Compound, Symmetry, Functional, Remark, Result, observed
Sc1 Se3 Y1, "Cmcm, no. 63", r2SCAN, -, elastic stiffness C44 10.5 GPa; elastic stiffness C55 34.5 GPa; elastic stiffness C66 51.4 GPa, -
Y6PN2S3, C2/m, r2SCAN, -, elastic stiffness C46 -9.5 GPa, -
Al1 Ba1 Zn1, "Cmcm, no. 63", r²SCAN+rVV10, elastically unstable, elastic stiffness C11 69.1 GPa; elastic stiffness C12 3.6 GPa; elastic stiffness C13 -6.5 GPa; elastic stiffness C22 15.9 GPa; elastic stiffness C23 10.2 GPa; elastic stiffness C33 72.8 GPa, -
B2 MgAg, Pm-3m, r2SCAN, -, elastic stiffness C11 90.0 GPa; elastic stiffness C12 61.2 GPa; elastic stiffness C44 54.8 GPa, "C11 = 83.8 GPa (single crystal, 300 K, ultrasonic pulse-echo), C12 = 57.65 GPa (beta', single crystal, 200 K), C44 = 47.5 GPa (at 300 K, by ultrasonic pulse-echo, on a single crystal)"
Cu1 Nb1 Si1, "P4/nmm, no. 129", r2SCAN, -, elastic stiffness C11 301 GPa; elastic stiffness C12 160 GPa; elastic stiffness C13 123 GPa; elastic stiffness C33 340 GPa; elastic stiffness C44 108 GPa; elastic stiffness C66 167 GPa, -
Ba1 In2 O14 P4, "C2/c, no. 15", r2SCAN, -, elastic stiffness C11 160 GPa; elastic stiffness C12 30.0 GPa; elastic stiffness C13 35.0 GPa; elastic stiffness C22 105 GPa; elastic stiffness C23 23.5 GPa; elastic stiffness C33 98.1 GPa, -
O4 Ta1 Zr1, "P21/c, no. 14", r2SCAN, -, elastic stiffness C44 122 GPa; elastic stiffness C55 76.8 GPa; elastic stiffness C66 160 GPa; elastic stiffness C25 -22.3 GPa, -
Al2 Sr2 Zn15, "R-3m, no. 166", r2SCAN, -, elastic stiffness C11 148 GPa; elastic stiffness C12 41.8 GPa; elastic stiffness C13 32.2 GPa; elastic stiffness C33 158 GPa; elastic stiffness C44 54.6 GPa; elastic stiffness C14 -2.4 GPa, -
AgBS2, C2/c, r²SCAN+rVV10, -, elastic stiffness C11 156 GPa; elastic stiffness C12 38.9 GPa; elastic stiffness C13 60.5 GPa; elastic stiffness C22 33.3 GPa; elastic stiffness C23 10.0 GPa; elastic stiffness C33 81.3 GPa, -
Pd2 Si1 Tm1, "Pnma, no. 62", r2SCAN, -, elastic stiffness C44 48.6 GPa; elastic stiffness C55 66.3 GPa; elastic stiffness C66 58.9 GPa, -
Au2 Pd2 Sr5, "Cmce, no. 64", r2SCAN, -, elastic stiffness C11 63.5 GPa; elastic stiffness C12 24.0 GPa; elastic stiffness C13 24.5 GPa; elastic stiffness C22 54.0 GPa; elastic stiffness C23 28.0 GPa; elastic stiffness C33 53.4 GPa, -
Bi2 In1 Te4, "R-3m, no. 166", r²SCAN+rVV10, -, elastic stiffness C11 59.1 GPa; elastic stiffness C12 29.4 GPa; elastic stiffness C13 23.6 GPa; elastic stiffness C33 38.0 GPa; elastic stiffness C44 18.5 GPa; elastic stiffness C14 8.7 GPa, -